First-principles data

- thortveitite-type In₂Si₂O₇: r²SCAN first moment of the normalized indium partial phonon density of states 172 cm^-1, first moment of the normalized silicon partial phonon density of states 591 cm^-1, first moment of the normalized oxygen partial phonon density of states 501 cm^-1
- Sc4SiPSe2 [P2/m]: r²SCAN density of states at the Fermi level 0.26 per eV per atom
- Th₆As₂P₃S [C2/m]: r2SCAN+rVV10 computed energy gap 0.00 eV
- Ga₄CdSb₄S [R3m], mobile holes (h⁺): r2SCAN + SOC (remark: The undoped crystal's own electrons and holes change the coefficient by 10 μV/K or more up to 10¹⁸ per cm³ at 600 K and up to 10¹⁹ at 900 K, and the second set's often at heavier doping and lower temperature too. Those values, of which some even have their sign reversed, hang on the gap, and on giving electrons and holes the same relaxation time. r2SCAN usually makes a gap too narrow. HSE06 gives these bands a gap of 0.55 eV) S at carrier concentration 1e+18 cm⁻³ and T = 900 K -40 uV/K, S at carrier concentration 1e+19 cm⁻³ and T = 900 K 203 uV/K, S at carrier concentration 1e+20 cm⁻³ and T = 900 K 135 uV/K
- Ga₃MgSr [Cmcm]: r²SCAN unscreened free-electron (Drude) plasma energy 4.13 eV, minimum Drude plasma frequency over polarization directions 2.94 eV, lowest bulk plasmon energy 12.24 eV, solar absorptance at zero transmittance 47 %, daylight transmittance of a 10 nm film 28 %, width of the energy range where the principal components of Re ε differ in sign 0.00 eV
- NiV₂O₁₀Se₂ [P1̄]: r2SCAN+U VB1–VB2 splitting in the spin channel of the VBM 0.16 eV
- NbTiN [P4/nmm]: r²SCAN out-of-plane (c-axis) ρλ product 88.36 10⁻¹⁶ Ω m²
- ReTi₂LaBaKO₉ [Cm]: r2SCAN+U (remark: the magnetic order is undecided) net magnetization 0.00 Bohr magnetons per atom
- HoAlGe [Cmcm]: r²SCAN density of states at the Fermi level 0.25 per eV per atom
- CH₆BeCl₃P [Pc]: r2SCAN+rVV10 E above hull 0.0 meV atom⁻¹, cohesive energy (E_coh) 3.44 eV atom⁻¹, ρ 1.66 g/cc
- FeNiBaF₇ [Cc]: r2SCAN+U and HSE06 (remark: signs depend on the cell's orientation) piezoelectric strain coefficient d31 2.0 pC/N, piezoelectric strain coefficient d32 -1.0 pC/N, piezoelectric strain coefficient d33 -2.3 pC/N, piezoelectric strain coefficient d35 -0.3 pC/N
- Au₂Sr₂Ge₃ [Cmcm]: r²SCAN unscreened free-electron (Drude) plasma energy 3.46 eV, minimum Drude plasma frequency over polarization directions 2.69 eV, lowest bulk plasmon energy 12.89 eV, solar absorptance at zero transmittance 50 %, daylight transmittance of a 10 nm film 24 %, width of the energy range where the principal components of Re ε differ in sign 0.00 eV
- UAgYS₄ [Imma]: r2SCAN+rVV10 Fermi-level DOS including spin-orbit effects 0.11 per eV per atom
- CrCl2F [Immm]: HSE computed energy gap 3.94 eV
- GaCo₃ [Pmmn]: HSE computed energy gap 0.00 eV
- Ge₆SSe₂Te₃ [C2/m]: r²SCAN cell volume per atom 23.9 A^3/atom
- PtSe₂ [R3̄m]: r2SCAN+D3(BJ) computed energy gap 0.44 eV; vs experimental value: PtSe2 (1T, P-3m1): band gap 0.62 eV (film, bilayer, scanning tunneling spectroscopy)
- Fm-3m KCl(100) on Cmcm SnSe(010): r2SCAN+rVV10 with HSE06 band edges valence band discontinuity ΔE_v (positive if higher in KCl) -3.02 eV, conduction band discontinuity ΔE_c (positive if higher in KCl) 3.09 eV
- hexagonal LiZnSb [P63mc]: r²SCAN bulk modulus divided by modulus of rigidity 1.63, longitudinal elastic wave velocity (v_l) 4.19 km s⁻¹, v_t 2.44 km s⁻¹, average sound velocity 2.70 km s⁻¹, Debye temperature T_D 295 K, minimum lattice thermal conductivity κ_min 0.68 W m⁻¹ K⁻¹
- CoPO₄ [Pnma]: HSE (remark: not the ground state) computed widest band gap in the vicinity of the Fermi level 2.781 eV, computed highest occupied to lowest unoccupied eigenvalue gap 2.781 eV, largest on-site spin moment 3.167 μ_B; vs experimental value: ordered moment 3.1 μB (for Co, neutron powder diffraction)
- HgSnS₂ [P1̄]: SevenNet-0 (machine-learned potential) (remark: doubtful) ΔE_f -0.25 eV atom⁻¹
- FeVMnSi [Pmm2], (4+4) SL: rMS-RPBEl average DOS within approximately ±0.4 eV of the Fermi level 0.803 states/eV per atom, spin polarization near E_F -11.96 %, largest on-site spin moment 2.524 μ_B
- AlMnHf [Amm2]: r²SCAN ΔE_f -0.39 eV atom⁻¹
- Mg₂SrN₂ [P3̄m1], Li_Mg, in the growth limit that most favours this defect: r2SCAN with HSE06 band edges (remark: further charges may be stable) energy of defect formation with the Fermi level at the gap centre 0.54 eV
- Fe₅Si [P3̄m1]: r²SCAN ΔE_f -0.16 eV atom⁻¹
- Na₂S₅ [Pnma]: r²SCAN E above hull 0.0 meV atom⁻¹, cohesive energy (E_coh) 3.03 eV atom⁻¹, ρ 2.11 g/cc; vs experimental value: density 2.08 g/cm³
- Bi₂Sr₉Te₆ [P3̄1m]: r2SCAN+rVV10 bulk elastic modulus 29 GPa
- PdPtCuSn [F-43m]: r²SCAN (remark: elastically unstable) elastic tensor component C11 170 GPa, elastic tensor component C12 177 GPa, elastic tensor component C44 72.2 GPa
- Ba2CeCdS5 [Cmc21]: r2SCAN+rVV10 shifted to the HSE06 gap computed absorption edge offset above E_g 0.44 eV, direct absorption onset at α = 10 μm⁻¹ 2.77 eV, direct absorption coefficient at 589 nm 0.00 per μm, ideal PCE at 0.5 μm absorber thickness (direct transitions only) 12.7 %
- PdAg₂F₆ [P4₂/mnm]: r2SCAN + SOC (remark: The undoped crystal's own electrons and holes change the coefficient by 10 μV/K or more up to 10¹⁸ per cm³ at 600 K and up to 10²⁰ at 900 K, and the second set's often at heavier doping and lower temperature too. Those values, of which some even have their sign reversed, hang on the gap, and on giving electrons and holes the same relaxation time. r2SCAN usually makes a gap too narrow; The holes are so heavy that they may hop rather than move in bands, which the calculation assumes) electrical conductivity per relaxation time σ/τ of the undoped material at 600 K 0.0020 ×10¹⁸ per Ω m s, electrical conductivity per relaxation time σ/τ of the undoped material at 900 K 0.068 ×10¹⁸ per Ω m s
- C₂HN₃ [Cmc2₁]: r²SCAN E above hull 336 meV atom⁻¹, cohesive energy (E_coh) 5.07 eV atom⁻¹, ρ 3.22 g/cc
- Ba6Bi4O [P4/mnc]: r2SCAN+rVV10 hole effective mass in the ab plane 1.1 m0, c-axis hole mass m_h,c 6.0 m0